Formula; Space group; System; Theory; Calculated energy gap [eV]; measured
PtPdNi₂Ge₄; Pm, no. 6; -2% (001) biaxial strain; WC; 0.00; -
LuScO₃ (lutetium scandate); Cmcm, no. 63; -; HSE06; 3.99; -
KGaO₂ (potassium metagallate); I-42d, no. 122; -; HSE06; 4.85; -
3C-aluminum nitride; -; -; GW (G0W0 from PBE); 4.78; band gap 5.34 eV (zinc blende, indirect)
TiSiC₂; P-4m2, no. 115; -2% (110) biaxial strain; HSE06; 0.99; -
PbZnS₂; P-4m2, no. 115; with the lattice vectors of CdZnS₂; HSE06@PBE; 0.59; -
TlGe₃TeBr₅; P3m1, no. 156; -; HSE06; 0.51; -
cubic lithium sulphide; -; -; HSE06@PBE; 4.32; -
2H-tin(IV) sulfide; P-3m1, no. 164; -; HSE06@PBE; 2.04; band gap 2.28 eV (single crystal, XPS and inverse photoemission)
NbVNi₂B₂; P2₁/m, no. 11; -; HSE06; 0.00; -
PdCl2; C2/m; -; HSE06; 2.27; -
CsCl-type RuGa; -; -; RPBE; 0.00; -
CsTaCl6; C2/c; -; DD-r²SCANH with spin-orbit coupling; 5.57; -
CsHgCl3; Pmm2; -; HSE06; 3.49; -
K₂NiI₆; Fm-3m, no. 225; -; r²SCAN+rVV10; 0.00; -
Hf2SSe2Te; P3m1; P3m1 order with 30% unlike pairs; PBE; 0.00; -
(101) defect stannite zinc indium selenide surface; -; 5.2 Å slab; HSE06@PBE; 2.16; ZnIn2Se4 (I-42m): band gap 1.82 eV (film, 293 K, optical absorption)
Pd₃Be₅; P4/mmm, no. 123; -; r²SCAN; 0.00; -
rhombohedral lanthanum oxyfluoride; R-3m, no. 166; -; GW (G0W0 from PBE); 6.96; -
rhombohedral LN; R3c, no. 161; -; PBEsol; 3.50; optical gap 3.85 eV (single crystal, congruent composition, absorption edge at 322 nm)
Cs₅AgTe₂Se; Cccm, no. 66; -; HSE06; 2.29; -
Sr₂PtH₄; I4/mmm, no. 139; -; DD-r²SCANH with spin-orbit coupling; 1.58; -
ordered K₀.₅Na₀.₅ZnP; Pmma, no. 51; -; rev-vdW-DF2; 0.81; -
SrCuScSe3; Cmcm; -; HSE06; 1.57; -